## c-boron monoarsenide
DFT (PBEsol) results
orientation-averaged phonon thermal conductivity at 300 K: 1182 W/(m·K)
direction-averaged lattice contribution to the thermal conductivity at 300 K with every element isotopically pure: 1355 W/(m·K)
observed: thermal conductivity 11.4 W/(cm K) (zincblende)

## Sr3Fe2O5 (#71)
DFT (r2SCAN) results
maximum on-site magnetic moment: 3.30 Bohr magnetons
saturation magnetization: 0.00 T
energy change from FM to the most stable non-FM ordering: -121 meV per magnetic atom
observed: ordered moment 2.76 μB (for Fe, 1.4 K, neutron powder diffraction)

## LuZn3 (#62)
DFT (r2SCAN) results
compression modulus: 88 GPa

## B6P2O11 (#5)
DFT (PBE) results
ρ_calc: 1.22 g/cm^3
energy above the lowest-energy combination of other phases: 89 meV per atom
E_coh: 6.25 eV/atom

## Sr6HgRe12O48 (#147)
DFT (r2SCAN) results
ρ_calc: 4.86 g/cm^3
energy above the lowest-energy combination of other phases: 23 meV per atom
E_coh: 5.70 eV/atom

## Cu7Mn2O8 (C2/m)
DFT (r2SCAN) results
formation energy: -1.05 eV/atom

## KSbCl6 (R-3m)
r2SCAN+rVV10 results
formation energy: -1.31 eV/atom

## AlP2O5N (#22)
DD-r2SCANH results
calculated energy gap: 10.17 eV

## Ag2CuSn (#119)
DFT (PBE) results
density of states N(E) averaged over approximately EF ± 0.2 eV: 0.275 states/eV per atom

## dithallium oxide (Tl2O), ultrathin sheet, 180°-twisted bilayer, Tl-on-Tl stacking
DFT (PBEsol) results
interlayer binding energy of the bilayer: 0.059 J/m^2

## MnPd2H (#119)
DFT (r2SCAN) results
maximum on-site magnetic moment: 4.13 Bohr magnetons
saturation magnetization: 0.00 T
abs((N_↑ − N_↓)/(N_↑ + N_↓)) at EF: 0.0 %
energy change from FM to the most stable non-FM ordering: -115.3 meV per magnetic atom

## ZnAl2Te4 (Fd-3m)
HSE06+D3 results
calculated Eg (direct): 1.41 eV
ρ_calc: 5.73 g/cm^3
energy above the lowest-energy combination of other phases: 25 meV per atom
observed: ZnAl2Te4 (defect chalcopyrite, I-4): density 4.95 g/cm³ (structure uncertain)

## ZnCu (#166)
DFT (PBEsol) results
density of states N(E) averaged over approximately EF ± 0.4 eV: 0.245 states/eV per atom
frequency of the highest optical mode at Γ in the computed cell: 212.8 cm^-1

## PbSc2Se4 (#166)
DFT (r2SCAN) results
ρ_calc: 5.51 g/cm^3
energy above the lowest-energy combination of other phases: 88 meV per atom
E_coh: 4.51 eV/atom
observed: PbSc2Se4 (orthorhombic): density 5.9808 g/cm³ (calculated from X-ray cell)

## NaAgSe (#63)
hybrid DFT (HSE06) results
total magnetic moment per atom: 0.00 μB per atom

## Li2In3 (P4/mmm), species: O2
DFT (r2SCAN) results
energy released on O2 uptake: 8.75 eV per molecule
O2 uptake by weight in the first reaction step: 3.9 %